Computed values

Compound; Symmetry; Method; Result; expt.
CsSc5AlTe2; P4/mmm; DFT-PBE; total magnetic moment per atom 0.24 μB per atom; -
Y6WO12; R-3; DFT-HSE06; enthalpy of formation -3.46 eV atom⁻¹; formation enthalpy -3.6515 eV/atom
VNb; Pm-3m; DFT-r2SCAN; compression modulus 180 GPa; VNb (alloy, Im-3m): bulk modulus 153.8 GPa (from elastic constants measured by in-situ neutron diffraction)
breithauptite (nickel antimonide); -; DFT-PBEsol; electron-phonon resistivity at 300 K 8.9 micro-ohm cm; -